## LiNbO3 (R3c, hexagonal axes, Z = 6, diffraction)
Measured results
unit cell volume: 316.6 Å³, or 10.55 Å³ per atom

## C9H9FN2O (P-1, Z = 2, 296 K, diffraction)
Measured results
unit cell volume: 432.5 Å³, or 9.83 Å³ per atom